First-principles data

Hf2CP (space group R-3m) was studied in GGA-PBE, where its theoretical band-gap energy equals 0.00 eV.
Ca2YS3 (space group C2/m) was studied in r²SCAN, where its magnetic moment equals 0.00 μB/atom.
Cr<sub>2</sub>CN (space group P-6m2) was studied in GGA-PBE, where its magnetic moment equals 0.00 μB/atom.
Within r2SCAN+rVV10, KInSn<sub>2</sub>S<sub>6</sub> (space group C2/m) is found to have a magnetic moment of 0.00 μB/atom.
Within r2SCAN, of the electrons alone, at long wavelengths, ScTe<sub>2</sub>O<sub>5</sub>Cl (space group P-1) is found to have a double refraction of 0.195 and a real part of the refractive index of 2.037.
Sc<sub>2</sub>NiPd (space group Fm-3m) was studied in GGA-PBE, where its volume per atom equals 17.1 Å³/atom.
When unstrained Cd (hcp, P63/mmc) is measured, the resistivity is 6.67 μΩ cm (298 K). Within GGA-PBEsol, hcp Cd (space group P63/mmc) (+3% shear strain between [0001] and [11-20]) is found to have an electron-phonon resistivity at 300 K of 8.3 micro-ohm cm.
When CdGeO3 (C2/c) is measured, the volume is 12.98 Å³/atom (diffraction). Within r²SCAN, ilmenite-type cadmium metagermanate is found to have a volume per atom of 11.3 Å³/atom.